{"compound": "LuInS2", "space_group": "R-3m", "method": "r²SCAN+rVV10", "heat of formation [eV atom⁻¹]": -1.58}
{"compound": "Ra2PbTiO6", "space_group": "Fm-3m", "method": "r²SCANh", "heat of formation [eV atom⁻¹]": -2.57}
{"compound": "Cs₂NaNbSn₅", "space_group": "Cmcm", "method": "DFT-PBE", "density [g cm⁻³]": 4.63, "formation energy ΔEcp relative to the most competing phases [meV per atom]": 65, "E_coh per atom [eV atom⁻¹]": 3.00, "DOS at the Fermi level [per eV per atom]": 0.65}
{"compound": "Ta₂O₄(TeO₃)", "space_group": "C2", "method": "r²SCAN+D4", "heat of formation [eV atom⁻¹]": -2.47}
{"compound": "Li₃AuO₄", "space_group": "Cmmm", "method": "DFT-r2SCAN", "V/N [Å^3/atom]": 9.2}
{"compound": "HgTh(AsO₄)₂", "space_group": "I4̄", "method": "r²SCAN+rVV10", "magnetic moment per atom [μB/atom]": 0.00}
{"compound": "Hg3Te2Br2", "space_group": "I213", "method": "DFT-HSE06", "calculated band gap [eV]": 2.55, "experiment": "band gap 2.5 eV"}
{"compound": "In2ZrF6", "space_group": "I41", "method": "DFT-PBE", "magnetic moment per atom [μB/atom]": 0.00}